Crystal; Space group; Case; Functional; Remark; Enthalpy of formation [eV atom⁻¹]; lab value
LaFe₉Al₄; I4/mcm; -; r²SCAN; -; -0.18; -
ordered CdSe₀.₇₅Te₀.₂₅; R3̄m; -; LDA; doubtful: it includes the strain energy of another functional's geometry; -0.42; -
RhZn₇; Fm3̄m; -; r²SCAN; -; -0.18; -
Y₄N₂Br₃Cl₃; Cm; -; MS1; -; -2.15; -
vuorelainenite (MnV₂O₄); -; -; r²SCAN; -; -2.48; -
La2YBiTe2; Imm2; -; PET-OMat-S (machine-learned potential); -; -1.34; -
CaCrF₆; R3̄; -; GGA-PBEsol; -; -3.03; -
Cu₂ZnGeS₁.₅Se₂.₅; I4̄2m; substitutionally disordered alloy; r²SCAN; -; -0.47; -
RbPO₃; Pna2₁; -; HSE06+D3; -; -2.41; RbPO3 (P21/c): formation enthalpy = -1237 kJ/mol (298.15 K, National Bureau of Standards evaluation of decomposition pressures)
Eu₂YbWO₆; C2/m; -; r2SCAN+U; -; -3.08; -
NbPd₂; Immm; -; HSE; -; -0.54; -
Cd₅Be₃Se₆Te₂; R3m; -; r²SCAN; -; -0.60; -
Co₂Cu₅Ni; P2/m; -; HSE; doubtful: the cell isn't fully relaxed; 0.00; -
BaAl₂ZrO₆; R32; -; RPA@r2SCAN; -; -3.19; -
Sr₂LaZn₆; P6/mmm; -; r²SCAN; -; -0.28; -
Ta6MoRh; Cmmm; -; SevenNet-l3i5 (machine-learned potential); -; -0.15; -